Simulation summary

[r²SCAN] beta-Nb₂C (space group P3̄1m), at 3 GPa: unit-cell parameter a = 5.409 angstrom, lattice constant c = 4.927 angstrom, mass per unit volume = 7.895 g cm⁻³, average nearest-neighbor distance = 2.180 angstrom, shortest center-to-vertex distance in the Nb coordination polyhedron = 2.177 angstrom, maximum first-shell bond length around niobium = 2.200 angstrom; vs experimental value: Nb2C (hexagonal) at ambient pressure: density 7.8 g/cm³ (298 K); Nb2C (hexagonal, P-31m) at ambient pressure: a = 5.417, c = 4.972 Å
[r²SCAN] Sb2Te3 (space group Fdd2), Sn substituting for Sb, 1 in 12 (remark: doubtful: the cells may differ in a second way, such as a distortion that only some of them made, so their differences needn't come from the stated change): unit-cell parameter a = 13.32 angstrom, lattice parameter b = 13.95 angstrom, lattice constant c = 7.666 angstrom, average nearest-neighbor distance at the 6-coordinate dopant site = 3.126 angstrom, ΔV/V (per-atom volumes) = -0.389 %
[r²SCAN] ZnAl₂Se₄ (zinc aluminum selenide) (space group P4̄2m): unit-cell parameter a = 5.445 angstrom, lattice constant c = 5.639 angstrom, mass per unit volume = 4.322 g cm⁻³, average nearest-neighbor distance = 2.416 angstrom; vs experimental value: ZnAl2Se4 (chalcopyrite type, I-4): density 4.37 g/cm³
[HSE] Rb₂Al₂BiAsH₂ (space group Pm), -1.6% uniaxial strain along [010]: unit-cell parameter a = 7.026 angstrom, lattice parameter b = 12.71 angstrom, lattice constant c = 7.424 angstrom, mass per unit volume = 4.098 g cm⁻³, average nearest-neighbor distance = 2.173 angstrom, shortest center-to-vertex distance in the Al coordination polyhedron = 1.657 angstrom
[SCAN] calomel (HgCl): unit-cell parameter a = 4.542 angstrom, lattice constant c = 10.899 angstrom; vs experimental value: a = 4.46, c = 10.91 Å (HgCl type)
[r²SCAN] SnGe₂Si₄ (space group P1), Sb dopant on a Ge site (site 3 of 4), 1 in 8: unit-cell parameter a = 4.025 angstrom, lattice parameter b = 6.926 angstrom, lattice constant c = 12.12 angstrom, average nearest-neighbor distance at the 4-coordinate dopant site = 2.677 angstrom, ΔV/V (per-atom volumes) = 1.715 %
[r²SCAN] InAlPSb (space group Pmm2), at 1 GPa: unit-cell parameter a = 4.190 angstrom, lattice parameter b = 4.264 angstrom, lattice constant c = 6.008 angstrom, mass per unit volume = 4.557 g cm⁻³, average nearest-neighbor distance = 2.516 angstrom, shortest center-to-vertex distance in the Al coordination polyhedron = 2.429 angstrom
[r²SCAN] ordered Ga₀.₅Al₀.₅N (space group R3̄m), at 6 GPa: unit-cell parameter a = 2.899 angstrom, lattice constant c = 28.45 angstrom, mass per unit volume = 6.001 g cm⁻³, average nearest-neighbor distance = 2.041 angstrom, shortest center-to-vertex distance in the Ga coordination polyhedron = 2.072 angstrom, maximum first-shell bond length around gallium = 2.081 angstrom
[HSE] GaB₃N₂P₂, two-dimensional crystal, +1% uniaxial strain in its plane, at right angles to a shortest lattice vector: unit-cell parameter a = 3.051 angstrom, lattice parameter b = 5.302 angstrom, average nearest-neighbor distance = 1.616 angstrom, vertical distance between the top and bottom atoms = 3.354 angstrom, shortest center-to-vertex distance in the N coordination polyhedron = 1.377 angstrom, maximum first-shell bond length around nitrogen = 1.426 angstrom
[r²SCAN] ThO₂ (thorium oxide) (space group Fm3̄m), -2.25% uniaxial strain along [111]: unit-cell parameter a = 5.590 angstrom, mass per unit volume = 10.05 g cm⁻³, average nearest-neighbor distance = 2.382 angstrom, shortest center-to-vertex distance in the Th coordination polyhedron = 2.382 angstrom, maximum first-shell bond length around thorium = 2.433 angstrom, ⟨ε⊥⟩ = 0.777 %; vs experimental value: unstrained ThO2 (Fm-3m): density 9.86 g/cm³ (theoretical density); unstrained ThO2 (fluorite, Fm-3m): a = 5.6 Å (298 K)
[GGA-PBE] CrP₄ (chromium phosphide) (space group C2/c): unit-cell parameter a = 5.200 angstrom, lattice parameter b = 10.757 angstrom, lattice constant c = 5.723 angstrom, lattice angle β = 110.42 deg; vs experimental value: a = 5.192, b = 10.761, c = 5.77 Å (powder X-ray diffraction, on the paper's own axes)
[r²SCAN] MgCdSSe (space group P3m1): unit-cell parameter a = 4.188 angstrom, lattice constant c = 20.39 angstrom, mass per unit volume = 3.985 g cm⁻³, average nearest-neighbor distance = 2.549 angstrom, shortest center-to-vertex distance in the Cd coordination polyhedron = 2.546 angstrom, maximum first-shell bond length around cadmium = 2.618 angstrom
[HSE] Ba2SrPbPt2O6 (space group Cm), +0.8% biaxial strain in the (010) plane: unit-cell parameter a = 13.77 angstrom, lattice parameter b = 3.992 angstrom, lattice constant c = 7.613 angstrom, mass per unit volume = 8.722 g cm⁻³, average nearest-neighbor distance = 2.204 angstrom, shortest center-to-vertex distance in the O coordination polyhedron = 2.012 angstrom
[HSE] SbF₃ (space group Ama2): unit-cell parameter a = 7.166 angstrom, lattice parameter b = 7.742 angstrom, lattice constant c = 5.151 angstrom; vs experimental value: a = 7.26, b = 7.46, c = 4.95 Å (diffraction, on the paper's own axes)
[r²SCAN] intermetallic MgPt₂In (space group I4/mmm): unit-cell parameter a = 4.183 angstrom, lattice constant c = 7.537 angstrom, mass per unit volume = 13.33 g cm⁻³, average nearest-neighbor distance = 2.815 angstrom
[vdW-DF3-opt2] intermetallic ScAu₂ (space group I4/mmm): unit-cell parameter a = 3.534 angstrom, lattice constant c = 8.744 angstrom; vs experimental value: a = 3.508, c = 8.725 Å (MoSi2 type)